Calculated properties

According to LAK, hexagonal magnesium diboride has a formation energy of -0.15 eV/atom. As measured, it has a formation enthalpy of -51.5 kJ/mol (calorimetry).

According to r²SCAN, MgZr₂Ni₂ [#127] has a formation energy of -0.37 eV/atom.

At the r²SCAN+rVV10 level, NaTlBaCl₆ [#149] shows a formation energy of -1.86 eV/atom.

At the r²SCAN level, Ba₃Au₂Zn [#123] shows a formation energy of -0.55 eV/atom.

At the r²SCAN level, ZnHfN [#129] shows a formation energy of -1.22 eV/atom.

At the GGA-PBE level, orthorhombic GeS [Pnma] shows a formation energy of -0.27 eV/atom. As measured, GeS (Pnma) has a formation enthalpy of -69 kJ/mol (orthorhombic).

At the r²SCAN+D3(BJ)-ATM level, ordered RbLiMg₀.₅Zn₀.₅Se₂ [#21] shows a formation energy of -1.39 eV/atom.

At the r²SCAN level, Ag3PdGaO4 [P2/m] shows a formation energy of -0.79 eV/atom.

At the HSEsol level, tolbachite (cupric chloride) shows a formation energy of -0.73 eV/atom. Measurements on it find a formation enthalpy of -220.1 kJ/mol (298 K).

At the HSE level, Ta₄Ti₃ [#191] shows a formation energy of 0.16 eV/atom.

According to r²SCAN, ZrMo2N4 [Pnnm] (no spin) has a formation energy of -1.07 eV/atom.

According to HSE, TiWIrAl₃ [#38] has a formation energy of -0.52 eV/atom.